DFT results

formula & symmetry & system & theory & calculated minimum direct band gap [eV] & lab value \\
\hline
vacancy-ordered double perovskite rubidium hexachlorostannate(IV) & Fm$\bar{3}$m, #225 & - & GW (G0W0 from PBE) & 5.078 & optical gap = 4.42 eV (powder, diffuse reflectance) \\
RbLaS2 & R-3m & - & GW (G0W0 from PBEsol) & 4.003 & - \\
Li3Sb & Fm-3m & +0.5% uniaxial strain along [111] & HSE06@PBE & 2.994 & Li3Sb (Fm-3m): smallest direct gap = 3.1 eV (film, optical) \\
cubic BAs & F-43m & +1.2% biaxial strain in the (001) plane & GW (G0W0 from PBE) & 3.886 & unstrained BAs (F-43m): smallest direct gap = 4.12 eV (298 K, ellipsometry) \\
InAlN$_{2}$ & R3m, #160 & - & DFT-PBE & 0.781 & Al0.5In0.5N (alloy, wurtzite, P63mc): optical gap = 2.56 eV (film, sputtered on sapphire, degenerate n-type 10^20-10^21 cm-3, Burstein-Moss shifted) \\
tin(IV) oxide & P4$_{2}$/mnm, #136 & on the lattice of RuO2 & DFT-PBEsol & 3.010 & unstrained SnO2 (rutile, P42/mnm): band gap = 3.7 eV (0 K) \\
indium(II) sulfide & I4/mcm, #140 & +0.75% uniaxial strain along [110] & SCAN & 0.468 & unstrained InS (β, orthorhombic): smallest direct gap = 2.58 eV \\
zinc monoxide & F$\bar{4}$3m, #216 & - & DFT (LDA) & 0.703 & band gap = 3.27 eV (zinc blende) \\
AlBAs2 & P-4m2 & +1% uniaxial strain along [100], other dimensions held & TPSS & 0.655 & - \\
GeSi$_{2}$ & P3m1, #156 & - & LDA (VWN) & 1.114 & - \\
wurtzite boron monophosphide & - & at 1.5 GPa & DFT (LDA) & 2.731 & BP (F-43m): smallest direct gap = 4.25 eV (film, photo- and electroreflectance) \\
chalcopyrite copper aluminium disulphide & - & - & HSEsol & 2.919 & band gap = 3.49 eV (chalcopyrite, 300 K, direct, electroreflectance) \\
antifluorite sodium monoxide & - & - & PBE0@PBE & 4.184 & - \\
PbFCl-type PbFI & - & - & HSE06@PBE & 2.621 & - \\
InGaBP$_{3}$ & Imm2, #44 & on the lattice of InGaBAs3 & DFT (r2SCAN) & 0.672 & - \\
Na$_{6}$PbO$_{5}$ & I4mm, #107 & - & DFT (r2SCAN) & 1.536 & - \\